DFT results

Ir2InB2 [Fddd] by r²SCAN -> orbital-resolved DOS at EF for Ir 5d (eV⁻¹ per Ir atom) 0.18, orbital-resolved DOS at EF for In 5s (eV⁻¹ per In atom) 0.059, orbital-resolved DOS at EF for In 5p (eV⁻¹ per In atom) 0.20, orbital-resolved DOS at EF for B 2p (eV⁻¹ per B atom) 0.084
Y2CuB2 [Cmmm] by r²SCAN -> ⟨ε2^inter⟩ (800–2500 nm) 17
Ca4MgSi2N6 [Fddd], temp. 300 K by r²SCAN -> phonon frequency at 50% of cumulative κ_lat (grain size 100 nm) 171 1/cm, phonon frequency at 90% of cumulative κ_lat (grain size 100 nm) 403 1/cm
Y2Rh2Sn [C2/c] by r²SCAN -> elastic modulus c11 159 GPa, elastic modulus c12 88.3 GPa, elastic modulus c13 82.3 GPa, elastic modulus c22 146 GPa, elastic modulus c23 90.9 GPa, elastic modulus c33 154 GPa
gallium sesquioxide(010) surface [Cc] by band alignment in G0W0 (on r2SCAN's bands) -> ionisation energy of the most stable surface (G₀W₀) 10.26 eV, electron affinity χ of the lowest-energy surface from G_0W_0 5.44 eV [experiment: Ga2O3 (C2/m): surface electron affinity = 4 eV]
PbB4O7 [Pmn21], holes by HSE06+SOC -> Seebeck coefficient S at T = 600 K and doping concentration 1e+18 cm⁻³ 672 uV/K, Seebeck coefficient S at T = 600 K and doping concentration 1e+19 cm⁻³ 474 uV/K, Seebeck coefficient S at T = 600 K and doping concentration 1e+20 cm⁻³ 281 uV/K, Seebeck coefficient S at T = 600 K and doping concentration 1e+21 cm⁻³ 125 uV/K
Nb2W [C2/m] by HSE -> DOS near EF (about ±0.4 eV) 0.785 states/eV per atom
La4RuAu3 [Pm] by r²SCAN -> lightness (L*) 77, CIELAB a* 1, CIE b* 4, CIELAB chroma 4
caesium tetrachloropalladate(II) [P4/mmm] by GGA-PBEsol -> mean atomic volume 36 Å³ per atom [experiment: volume = 36.76 Å³/atom (diffraction)]
InGa4As2Sb3 [R3m] by LDA (remark: doubtful: it includes the strain energy of another functional's geometry) -> E_f -0.2 eV atom⁻¹
Ag4Au4Ge [I4/mmm] by r²SCAN -> ε2^inter(3 eV) 6.9, ε2^inter(5 eV) 4.5
pyrochlore neodymium zirconium oxide by r²SCAN (remark: 4f levels left out) -> calculated Eg^dir 4.12 eV